composition, source, unit cell volume
"CdH4C5N2O5 (P21/c, Z = 4, 295 K, diffraction)", experimental, "665.8 Å³, or 9.79 Å³ per atom"
"YbB4 (P4/mbm, 20 atoms per cell)", experimental, "199.1 Å³, or 9.95 Å³ per atom"
"MgB4 (Pnma, Z = 4, diffraction)", experimental, "180.8 Å³, or 9.04 Å³ per atom"
"FeCuO2 (R-3m, hexagonal axes, 12 atoms per cell, powder, X-ray diffraction)", experimental, "136.9 Å³, or 11.41 Å³ per atom"
"ScV6Sn6 (P6/mmm, Z = 1, 295 K, powder X-ray diffraction)", experimental, "238 Å³, or 18.31 Å³ per atom"
"Er2Si3Rh (P63/mmc, Z = 4, diffraction)", experimental, "442.1 Å³, or 18.42 Å³ per atom"
"Ga2LiPt (filled CaF2 type, Fm-3m, Z = 4)", experimental, "222 Å³, or 13.87 Å³ per atom"
"NaInTe2O6 (Pbca, 80 atoms per cell, 298 K, diffraction)", experimental, "1197 Å³, or 14.96 Å³ per atom"
"YLiSi (Fe2P type, P-62m, 9 atoms per cell)", experimental, "179.9 Å³, or 19.99 Å³ per atom"
"C8H11BrN (P-1, 42 atoms per cell, 298 K, diffraction)", experimental, "418.5 Å³, or 9.96 Å³ per atom"
"CsTbSiS4 (P212121, Z = 4, powder XRD refinement)", experimental, "747.9 Å³, or 26.71 Å³ per atom"
"SrCd2Ge2 (ThCr2Si2 type, I4/mmm, 10 atoms per cell, X-ray diffraction)", experimental, "241.8 Å³, or 24.18 Å³ per atom"
"ZrC (Fm-3m, 8 atoms per cell, polycrystal, 11.7 wt% C including 0.18 free carbon)", experimental, "103.8 Å³, or 12.97 Å³ per atom"
"Al5BO9 (Cmc21, 60 atoms per cell, diffraction)", experimental, "654.4 Å³, or 10.91 Å³ per atom"
"V2Co2O7 (P21/c, Z = 4, diffraction)", experimental, "515.1 Å³, or 11.71 Å³ per atom"
"IrSb3 (Im-3, 32 atoms per cell)", experimental, "792.3 Å³, or 24.76 Å³ per atom"
"Rb2ZnH12Se2O14 (P21/c, Z = 2, 293 K, diffraction)", experimental, "724.7 Å³, or 11.69 Å³ per atom"
"BP (cubic, F-43m, Z = 4)", experimental, "93.58 Å³, or 11.70 Å³ per atom"
"RbCoF3 (cubic perovskite, Pm-3m, Z = 1, 298 K)", experimental, "71.01 Å³, or 14.20 Å³ per atom"
"Pb2CS2O6 (Pnma, 44 atoms per cell, diffraction)", experimental, "656.4 Å³, or 14.92 Å³ per atom"
"LiMgVO4 (Cmcm, 28 atoms per cell, 293 K, diffraction)", experimental, "302.4 Å³, or 10.80 Å³ per atom"
"Hg2P2H4O9 (P-1, 34 atoms per cell, diffraction)", experimental, "380.6 Å³, or 11.19 Å³ per atom"
"BaO (NaCl type, Fm-3m, Z = 4)", experimental, "170.2 Å³, or 21.28 Å³ per atom"
"Sm2O2S (P-3m1, Z = 1, powder, XRD pattern fitting)", experimental, "86.97 Å³, or 17.39 Å³ per atom"
"Na3GdMn3As3O15 (P63/m, Z = 2, 293 K, diffraction)", experimental, "634.2 Å³, or 12.68 Å³ per atom"
"CuCrO2 (delafossite 3R, R-3m, hexagonal axes, 12 atoms per cell, 300 K, hexagonal setting, powder XRD)", experimental, "131.3 Å³, or 10.94 Å³ per atom"
"CsNa2Li4B7O14 (P-1, 56 atoms per cell, 296 K, diffraction)", experimental, "610.1 Å³, or 10.89 Å³ per atom"
"Ir4Ge5 (P-4c2, Z = 4)", experimental, "578.3 Å³, or 16.06 Å³ per atom"
"B (R-3m, hexagonal axes, 36 atoms per cell, powder X-ray diffraction)", experimental, "263.2 Å³, or 7.31 Å³ per atom"
"InTe (tetragonal, I4/mcm, 16 atoms per cell)", experimental, "512.9 Å³, or 32.06 Å³ per atom"
"CuC5O2N5H3 (C2/c, Z = 8, 293 K, diffraction)", experimental, "1490 Å³, or 11.64 Å³ per atom"
"CuSO4 (Pnma, Z = 4, diffraction)", experimental, "271.1 Å³, or 11.30 Å³ per atom"